With r2SCAN meta-GGA, we obtain for Hf4FeNi (I422) a magnitude of the spin contribution to the iron magnetic moment in the presence of SOC of 1.28 μ_B and a magnitude of the spin contribution to the nickel magnetic moment in the presence of SOC of 0.15 μ_B.
Calculations on Mg3In4Sn (C2/m) with r2SCAN meta-GGA yield a bandgap calculated with spin–orbit coupling (SOC) of 0.00 eV.
Calculations on alpha-cristobalite SiO₂ (P4₁2₁2) with DFT (PBEsol) yield a G_VRH of 39.79 GPa, a VRH-averaged elastic modulus E of 61.21 GPa, an elastic stiffness constant C11 of 52.39 GPa, an elastic stiffness constant C12 of 2.93 GPa, an elastic stiffness constant C13 of -7.13 GPa and an elastic stiffness constant C33 of 45.21 GPa. Experimentally, it has a shear modulus of 39.1 GPa (α-cristobalite, 298 K, Voigt-Reuss-Hill average), a Young's modulus of 65.17 GPa (α-cristobalite, 298 K, isotropic aggregate average from single-crystal elastic constants), a C11 of 59.4 GPa (single crystal, Brillouin scattering), a C12 of 3.8 GPa (single crystal, Brillouin scattering), a C13 of -4.4 GPa (single crystal, Brillouin scattering) and a C33 of 42.4 GPa (Brillouin scattering).
With r2SCAN meta-GGA, we obtain for Dy₃GaS₆ (Cmc2₁) a phonon contribution to the Helmholtz free energy (T = 50 K) of 36 meV atom⁻¹, a phonon contribution to the Helmholtz free energy (T = 100 K) of 33 meV atom⁻¹, a phonon contribution to the Helmholtz free energy (T = 200 K) of 15 meV atom⁻¹, a phonon contribution to the Helmholtz free energy (T = 298 K) of -12 meV atom⁻¹, a phonon contribution to the Helmholtz free energy (T = 600 K) of -138 meV atom⁻¹ and a phonon contribution to the Helmholtz free energy (T = 1000 K) of -364 meV atom⁻¹.
With r2SCAN meta-GGA, we obtain for Y₃ScP₄ (Cmmm) an elastic stiffness constant C44 of 52.7 GPa, an elastic stiffness constant C55 of 88.2 GPa and an elastic stiffness constant C66 of 52.7 GPa.
With r2SCAN meta-GGA, we obtain for Ag₃Zn (I4/mmm) an EFG Vzz (Zn) of -0.29 ×10²¹ V/m², an EFG asymmetry parameter η at the Zn site of 0.00, a magnitude of e²qQ/h at the Zn site of 0.848 MHz and a highest-frequency Zn NQR line of 0.254 MHz.
With r2SCAN+rVV10, we obtain for Cs₂(SH)I (P2₁/m) a VB1–VB2 splitting of 0.00 eV.
Calculations on a (110) slab of Sc₃MgRh₄ (Im3̄m) with r2SCAN meta-GGA yield a surface energy of 1.84 J/m^2.